First-principles data

| Crystal | Symmetry | Case | Functional | Mean atomic volume [Å³/atom] | measured |
|---|---|---|---|---|---|
| Ti6MnCo | #69 | - | r²SCAN | 15.0 | - |
| L21 NdAg2In | - | - | r²SCAN | 22.2 | volume 21.84 Å³/atom (diffraction) |
| Mg4RhNiAuAg | R3m | 1 + 1 superlattice | PET-OMat-S (machine-learned potential) | 16.4 | - |
| MgCdZnTe3 | Imm2 | - | r²SCAN | 32.5 | - |